First-principles data

## δ-GaSe in P63mc
r2SCAN+rVV10 results
calculated logarithmic volume derivative of the minimum direct bandgap: 1.09 eV
bulk modulus (K): 26.6 GPa
lab value: GaSe (P-6m2): bulk modulus 28.6 GPa (the Reuss average, which is a lower bound, from measured elastic constants)

## Sr2Ta2O7 in C2/m
r2SCAN results
calculated logarithmic volume derivative of the minimum direct bandgap: -1.44 eV
bulk modulus (K): 87.8 GPa

## MgNiPtO4 in Imma
r2SCAN+U results
calculated logarithmic volume derivative of the minimum direct bandgap: -0.24 eV
d(log moment)/d(log volume): -0.02
bulk modulus (K): 167 GPa

## ErPtF7 in P21/c
r2SCAN results
remark: 4f levels left out
calculated logarithmic volume derivative of the minimum direct bandgap: -2.33 eV
bulk modulus (K): 59.3 GPa

## LaVO3 in P21/c
r2SCAN+U results
calculated logarithmic volume derivative of the minimum direct bandgap: 0.94 eV
bulk modulus (K): 177 GPa

## arsenopyrite-type RhP2 in P21/c
r2SCAN results
calculated logarithmic volume derivative of the minimum direct bandgap: -0.73 eV
bulk modulus (K): 180 GPa

## Zn4MnTe4Se in I-4
r2SCAN+rVV10 results
calculated logarithmic volume derivative of the minimum direct bandgap: -4.39 eV
d(log moment)/d(log volume): 0.08
bulk modulus (K): 52.6 GPa

## CaHfSiO5 in C2/c
r2SCAN results
calculated logarithmic volume derivative of the minimum direct bandgap: -1.38 eV
bulk modulus (K): 111 GPa

## In2AlP3 in I-4m2
r2SCAN results
calculated logarithmic volume derivative of the minimum direct bandgap: -6.31 eV
bulk modulus (K): 75.5 GPa